DFT results

Formula & Space group & System & Functional & Remark & Formation energy [eV/atom] & measured \\
\hline
Mg3La3Pt2Li & P-62m & - & OFR2 & doubtful: it includes the strain energy of another functional's geometry & -0.63 & - \\
LiCrZrS4 & Imma & - & r²SCAN & - & -1.50 & - \\
InAg & P63/mmc & - & PBEsol & - & 0.02 & - \\
Ta$_{3}$Mo$_{3}$C & P2$_{1}$/m & - & r²SCAN & - & -0.30 & - \\
Ti3B8O6N8 & P-3 & - & r²SCAN & - & -2.02 & - \\
LiBaRu2O8 & C2/m & - & r²SCAN & - & -1.46 & - \\
NiSnSe$_{4}$ & C2/m & - & r2SCAN+rVV10 & - & -0.33 & - \\
C$_{14}$H$_{40}$Si$_{6}$ & P-1 & - & r2SCAN+rVV10 & - & -0.21 & - \\
ordered Mg$_{0.4}$Zn$_{0.6}$S$_{0.4}$Te$_{0.6}$ & Imm2 & - & r2SCAN+D3(BJ)-ATM & doubtful: it includes the strain energy of another functional's geometry & -0.88 & - \\
Mg$_{12}$C$_{15}$H$_{16}$Br$_{24}$ & P3 & - & r²SCAN & - & -0.97 & - \\
PtZrIrS5 & Pm & - & r2SCAN+rVV10 & - & -0.95 & - \\
Ti$_{7}$P$_{2}$S$_{2}$ & Imm2 & - & r²SCAN & - & -1.20 & - \\
ScP & P63/mmc & - & SCAN & - & -1.66 & ScP (Fm-3m): formation enthalpy = -343 kJ/mol, or -1.78 eV/atom (298 K, Knudsen effusion at 1767-2209 K) \\
Pr$_{5}$Si$_{4}$ & P4$_{1}$2$_{1}$2 & spin polarization neglected & r²SCAN & - & -0.75 & - \\
HfTiCSe & R3m & - & r²SCAN & - & -1.21 & - \\
AcCoSn2 & Cmcm & - & r²SCAN & - & -0.49 & - \\